Computed values

* cubic Na2 O6 Sr2 (I2₁3, no. 199): HSE calculated smallest direct gap 5.20 eV
* LiGaH4 (C2221): r²SCAN mean atomic volume 13.0 A^3/atom
* ZrSe3 (P21/m), sheet, 2 layers: PBE+D3(BJ) cleavage energy Ecl 0.45 J/m²
* hexagonal Pd1 Se1 (P6₃/mmc, no. 194): SevenNet-l3i5 (machine-learned potential) (remark: without LO-TO splitting) ω_max(Γ) 125 cm-1
* Na2Pd3O4 (Immm): r²SCAN hole effective mass in the heaviest direction 22.58 m0, energy separation between the highest and second-highest valence bands at the VBM k-point 1.03 eV, smallest splitting between the lowest and next conduction bands near the conduction band minimum 0.72 eV, minimum splitting between the top two valence bands near the VBM 0.73 eV, average effective mass of the heavier carrier 2.14 m0
* rhombohedral Cr1 F6 Sc1 (R32, no. 155): r2SCAN+U volumetric mass density 3.33 g cm⁻³, energy relative to the most stable decomposition products 5 meV per atom
* monoclinic Ag2 Ba2 Pd1 S4 (C2/m, no. 12): r2SCAN+rVV10 heat of formation -1.12 eV/atom
* tetragonal C1 Nb1 V1 (I4̄m2, no. 119), on the lattice of VMoC: GGA-PBEsol ⟨dNN⟩ 1.994 Å, mean bond length between the Nb site and its 3 nearest neighbours 2.063 Å
* hexagonal Au1 Ca1 P1 (P6₃/mmc, no. 194): r²SCAN heat of formation -1.01 eV/atom
* RhCuAl2 (P4/mmm): GGA-PBEsol wavenumber of the lowest-lying optical phonon at the Brillouin zone centre (negative if imaginary) 133.2 cm-1, 300 K lattice-scattering resistivity in the basal plane 11.35 uOhm cm, c-axis resistivity due to electron-phonon scattering at 300 K 8.827 uOhm cm, λ 0.421, electronic mean free path at T = 300 K 16.43 nm
* corundum-type In₂O₃ (R3̄c, no. 167), (0001) face, 9.8 Å film: GGA-PBE surface IP 6.42 eV; vs measured: In2O3 (Ia-3): surface ionisation energy 8.15 eV
* orthorhombic ordered InI₀.₅Br₀.₅ (Pmma, no. 51): r²SCAN average in-plane hole effective mass (r2SCAN) 0.21 m0
* orthorhombic Mn1 Ni2 O4 (Cmmm, no. 65): r²SCAN heat of formation -1.54 eV/atom
* monoclinic Na1 S4 Ti2 (P2/m, no. 10): r2SCAN+rVV10 (remark: the magnetic order is undecided) maximum local magnetic moment 0.06 μB, μ0M 0.01 T, abs(P(EF)) 0.0 %, energetic preference for ferromagnetism over the lowest-lying alternative ordering 0.0 meV per magnetic atom
* tetragonal Br2 Cs1 F1 (P4/mmm, no. 123), +3% biaxial strain in the (001) plane: AM05 calculated E_gap 1.67 eV
* Be (P63/mmc), +1.5% biaxial strain in the (10-10) plane: GGA-PBEsol calculated E_gap 0.00 eV; vs measured: unstrained Be (P63/mmc): band gap 0 eV (a metal, no gap)
* Al6P4SbAs (Cm), (010) surface, 17.9 Å film: GGA-PBEsol ⟨dNN⟩ 2.386 Å, film thickness measured between the outermost atomic centers 16.35 Å, min. internuclear distance 2.329 Å
* rhombohedral C2 Si1 W1 (R3m, no. 160), (112̄0) face, 9.3 Å film: WC near-Fermi-level density of states (DOS, window half-width ≈ 0.2 eV) 0.394 states/eV per atom
* β-LiAl (Fd-3m), at 15 GPa: GGA-PBEsol λ 0.219, electronic mean free path at T = 300 K 15.92 nm
* 600 °C-grown GaAs + 40% GaP alloy (anion share 0.4, Be dopant at 10^17.15 atoms/cm³): r2SCAN log₁₀(p/cm⁻³) 17.12, supersaturation of the dopant -0.937 eV
* rhombohedral C1 Ca1 N2 (R3̄m, no. 166): PET-OMAD-S (machine-learned potential) incompressibility 71 GPa
* orthorhombic Br1 Cs1 F4 (Immm, no. 71): r²SCAN high-frequency relative permittivity 2.45, lowest Γ-point optical vibrational wavenumber 41 cm-1, top of the phonon spectrum at Γ with the LO–TO correction applied 567 cm-1
* cubic As1 Th1 (Fm3̄m, no. 225): SCAN near-Fermi-level density of states (DOS, window half-width ≈ 0.4 eV) 0.548 states/eV per atom
* orthorhombic Se2 Si1 (Ibam, no. 72), -0.75% biaxial strain in the (100) plane: PBE+D3(BJ) mean atomic volume 26.7 A^3/atom; vs measured: unstrained Se2 Si1 (Ibam): volume 28.28 Å³/atom (diffraction)